Simulation summary

With DFT (r2SCAN), we obtain for Ca2Pt3ZnGa4 (P-4m2) an electrons per atom (filled shells, Ga 4p) of 2.5 and a band centre from the Fermi level (filled shells, Ga 4p) of -3.32 eV.
Calculations on Bi5Te6 (Cm) with r²SCAN+rVV10 yield a calculated least direct gap of 0.72 eV.
With hybrid DFT (HSE06), we obtain for SrAgSi3 (I4mm) a lowest optical phonon at the zone centre (negative if imaginary) of 104.1 cm⁻¹.
Calculations on Sr2ZnBiSb (P2_1/m) with r²SCAN+rVV10 yield an interband ε2 (3 eV) of 14 and an interband ε2 (5 eV) of 7.7.
With DFT (r2SCAN), we obtain for YZrRh2 (P4/mmm) an absorption of a small sphere in water (400 to 700 nm) of 17 μm²/μm³ and an absorption of a small sphere in water (700 to 1350 nm) of 7.1 μm²/μm³.
With DFT (r2SCAN), we obtain for BaLa3(BO3)4 (R32) a plasma frequency of 0.83 eV, a rms Fermi velocity of 0.81 ×10⁵ m/s, a resistivity times mean free path of 60.8 ×10⁻¹⁶ Ω m², a lowest plasma frequency of 0.75 eV, a highest plasma frequency of 0.87 eV and a resistivity times mean free path along best axis of 56.3 ×10⁻¹⁶ Ω m².
Calculations on Pd3Cu2Zn4 (C2/m) with DFT (r2SCAN) yield a volume of 14 Å³ per atom.
With r²SCAN+rVV10, we obtain for cubic AlP(100)/tetragonal ZnGa2Se4(100) a shortest distance across of 2.27 Å.
Calculations on TiSn3S7Se (R3m) (ε_[0001] = +2%, uniaxial) with DFT (r2SCAN) yield a volume of 24 Å³ per atom.
With DFT (r2SCAN), we obtain for MnNi2Pd9 (P4/mmm) a mean Bader charge (Mn) of 0.97 e, a mean Bader charge (Ni) of 0.36 e and a mean Bader charge (Pd) of -0.19 e.
With DFT (r2SCAN), we obtain for HfGa2Al6 (C2/m) an interband ε2 (3 eV) of 22 and an interband ε2 (5 eV) of 4.7.
Calculations on CuCd2InSe4 (Cm) with BEEF-vdW yield a lowest optical phonon at the zone centre (negative if imaginary) of 36.12 cm⁻¹.
Calculations on ZnMnF6 (R-3) with DFT (r2SCAN) yield a net magnetic moment of 0.4 μB per atom. Measurements on it find a saturation moment per atom of 0.359 μB (LiSbF6 type, 4.2 K, magnetization vs 1/H).
With optB86b-vdW, we obtain for CuSO4·5H2O (P-1) a calculated band gap of 0.9 eV.
With DFT (r2SCAN), we obtain for the (010) surface of Ni5Ga3 (Cmmm) (ending in half a plane of Ni over Ga) a work function of 4.3 eV.
With DFT (r2SCAN), we obtain for CoZnIn (Pmmm) a states at the Fermi level per eV per atom of its element (Co 3d) of 0.51, a states at the Fermi level per eV per atom of its element (Zn 3d) of 0.014, a states at the Fermi level per eV per atom of its element (In 5s) of 0.011 and a states at the Fermi level per eV per atom of its element (In 5p) of 0.13.
Calculations on TiPd2Sn (P4/mmm) with DFT (PBEsol) yield a volume of 17 Å³ per atom.
Calculations on Zr(SO4)2 (Pnma) with DFT (r2SCAN) yield an energy above hull of 0.0 meV/atom, a cohesive energy of 5.16 eV/atom and a density of 3.63 g/cm³. When it is measured, the density is 3.71 g/cm³ (α, single crystal, direct density measurement).
Calculations on MgCd2PuO6 (R3) with r²SCAN+U yield a site moments (Pu) of 2.17 μB.
Calculations on Ba2HfO4 (I4/mmm) with an estimate of Ce³⁺'s light (r²SCAN+U ΔSCF and a learned potential's force constants) yield an estimated Stokes shift of Ce³⁺ of 0.39 eV and an estimated width of each of Ce³⁺'s two emission bands at 300 K of 253 meV.
With DFT (r2SCAN), we obtain for V6MnIn (Pm-3) a Curie temperature of 426 K, a mean field temperature of 598 K and a magnon bandwidth of 306 meV.
With DFT (r2SCAN), we obtain for CuGaTeS (Cc) a calculated band gap of 0.9 eV.
With r²SCAN+rVV10, we obtain for orthorhombic Ca2Sn(100)/hexagonal GaN(10-10) a work of separation of 1.68 J/m², a shortest distance across of 2.33 Å and an interface dipole of -1.52 eV.
Calculations on Mn(NH3)2I2 (C2/m) with hybrid DFT (HSE06) yield a calculated band gap of 4.3 eV.